Simulation summary

Calculations on Cr₂MoVN₄ (#156) ((0001)-plane biaxial strain: +2.4%) with MACE-MPA-0 (machine-learned potential) yield a softest optical mode frequency at q = 0 (negative if unstable) of 114.2 1/cm.

With GFN1-xTB (tight binding), we obtain for Zr₃S₂Se₄ (#164) (remark: doubtful: it relaxed to a cell whose proportions differ from the given one's by over 8%) a softest optical mode frequency at q = 0 (negative if unstable) of 18.70 1/cm.

With GGA-PBEsol, we obtain for scheelite-type BaMoO₄ ((001)-plane biaxial strain: -0.75%) a softest optical mode frequency at q = 0 (negative if unstable) of 73.28 1/cm, a mean high-frequency relative permittivity of 3.681, a long-wavelength refractive index n∞ averaged over polarisation directions of 1.919 and a birefringence n∥ − n⊥ relative to the optic axis of -0.004.

With HSEsol, we obtain for In₄AlPAs₄ (#44) a softest optical mode frequency at q = 0 (negative if unstable) of 48.38 1/cm.

Calculations on CuO (P42/mmc) (-0.8% uniaxial strain along [100]) with HSE06 yield a softest optical mode frequency at q = 0 (negative if unstable) of 173.7 1/cm.

Calculations on Ba₂AgO₃ (#71) with GGA-PBEsol yield a softest optical mode frequency at q = 0 (negative if unstable) of 84.21 1/cm.

With GGA-PBEsol, we obtain for Cd₄SSeTe₂ (#156) a softest optical mode frequency at q = 0 (negative if unstable) of 23.21 1/cm.

With HISS, we obtain for TlBiS₂ (#160) (constrained to the TlBiSe₂ lattice) a softest optical mode frequency at q = 0 (negative if unstable) of -26.88 1/cm.

Calculations on MoPAs (#36) ((001)-plane biaxial strain: -0.75%) with MACE-MPA-0 (machine-learned potential) yield a softest optical mode frequency at q = 0 (negative if unstable) of 127.8 1/cm.

Calculations on SrAuP (#194) with N12 yield a softest optical mode frequency at q = 0 (negative if unstable) of 57.25 1/cm.

Calculations on Cd₇S₂Te₅ (#160) with PET-MAD-S 1.6 (machine-learned potential) yield a softest optical mode frequency at q = 0 (negative if unstable) of 16.15 1/cm, a directionally averaged lattice thermal conductivity κL at 300 K of 2.751 W/mK, a κ_lat ⊥ c at 300 K of 2.739 W/mK, a c-axis lattice thermal conductivity at 300 K of 2.775 W/mK and a directionally averaged lattice thermal conductivity at 300 K without isotope scattering of 2.782 W/mK.

With PET-MAD-S 1.6 (machine-learned potential), we obtain for stannite Cu2CdSnS4 (I-42m) (+1.2% uniaxial strain along [100]) a softest optical mode frequency at q = 0 (negative if unstable) of 60.44 1/cm.

Calculations on RuNi₂Cu (#187) (+1% (112̄0) biaxial strain, out-of-plane dimension fixed) with PET-OMat-S (machine-learned potential) yield a softest optical mode frequency at q = 0 (negative if unstable) of 85.40 1/cm.

Calculations on AgCu₃Al₆ (#156) with GGA-PBEsol yield a softest optical mode frequency at q = 0 (negative if unstable) of 69.12 1/cm.

Calculations on SnGe4O9 (C2) with GGA-PBEsol yield a softest optical mode frequency at q = 0 (negative if unstable) of 48.48 1/cm, a mean high-frequency relative permittivity of 4.154 and a long-wavelength refractive index n∞ averaged over polarisation directions of 2.038.

With PET-OMat-S (machine-learned potential), we obtain for Mg₄RhCu (#97) a softest optical mode frequency at q = 0 (negative if unstable) of 108.8 1/cm.

With r²SCAN, we obtain for OsNi₅ (#65) a softest optical mode frequency at q = 0 (negative if unstable) of 158.4 1/cm.

Calculations on MgYSn₂ (#123) (+1.5% [001]/[110] shear strain) with r²SCAN yield a softest optical mode frequency at q = 0 (negative if unstable) of 82.68 1/cm.

Experimentally, Ga2Se3 (F-43m) has a refractive index of 2.7 (Wemple-DiDomenico fit to the index from reflectance below the gap). Experimentally, Ga2Se3 (phase not stated) has an electronic permittivity of 8.9. Calculations on Ga₂Se₃ (#109) with SOGGA yield a softest optical mode frequency at q = 0 (negative if unstable) of 42.18 1/cm, a mean high-frequency relative permittivity of 6.335, a long-wavelength refractive index n∞ averaged over polarisation directions of 2.517 and a birefringence n∥ − n⊥ relative to the optic axis of -0.103.

With r²SCAN, we obtain for NiAu₄In (#123) (constrained to the NiAu₄Ag lattice) a softest optical mode frequency at q = 0 (negative if unstable) of 37.07 1/cm.

With PET-OMat-S (machine-learned potential), we obtain for RhCu₂Al (#99) a softest optical mode frequency at q = 0 (negative if unstable) of 143.1 1/cm.

Calculations on In₂Ga₂S₃Te (#156) with MACE-MPA-0+D3(BJ) (machine-learned potential) yield a softest optical mode frequency at q = 0 (negative if unstable) of 26.55 1/cm.

With r²SCAN, we obtain for Hf₃GeO₈ (#12) a softest optical mode frequency at q = 0 (negative if unstable) of 68.79 1/cm, a directionally averaged lattice thermal conductivity κL at 300 K of 10.08 W/mK and a directionally averaged lattice thermal conductivity at 300 K without isotope scattering of 10.13 W/mK.

Calculations on SbInSe₂ (#8) with r²SCAN yield a softest optical mode frequency at q = 0 (negative if unstable) of 47.95 1/cm.